Values from experiment

| composition | unit cell volume, lab-measured |
|---|---|
| NiPdF6 (LiSbF6 type, R-3, hexagonal axes, Z = 3) | 288.4 Å³, or 12.02 Å³ per atom |
| Sc3Ni11Ge4 (Sc3Ni11Si4 type, P63/mmc, 36 atoms per cell) | 486.8 Å³, or 13.52 Å³ per atom |
| B3H4 (Pna21, 112 atoms per cell, diffraction) | 1054 Å³, or 9.41 Å³ per atom |
| CsCr5S8 (C2/m, 28 atoms per cell, diffraction) | 524.3 Å³, or 18.73 Å³ per atom |
| C10H7NO2 (P-1, Z = 2, 193 K, diffraction) | 409.8 Å³, or 10.24 Å³ per atom |
| Sn4As3 (R-3m, hexagonal axes, 21 atoms per cell, diffraction) | 519.9 Å³, or 24.76 Å³ per atom |
| Fe4N (γ', Pm-3m, Z = 1, N-rich limit, 5.71 mass% N) | 54.44 Å³, or 10.89 Å³ per atom |
| RbMn(BeF3)3 (benitoite type, P-6c2, Z = 2, powder) | 392.8 Å³, or 14.03 Å³ per atom |
| C5H5AgClN5O4 (P-1, 42 atoms per cell, 113 K, diffraction) | 450.4 Å³, or 10.72 Å³ per atom |
| SrWO4 (scheelite, I41/a, Z = 4) | 350.7 Å³, or 14.61 Å³ per atom |
| WV2O6 (trirutile, P42/mnm, 18 atoms per cell, X-ray powder diffraction) | 191 Å³, or 10.61 Å³ per atom |
| ThPt2 (I4/mmm, Z = 4) | 248.3 Å³, or 20.69 Å³ per atom |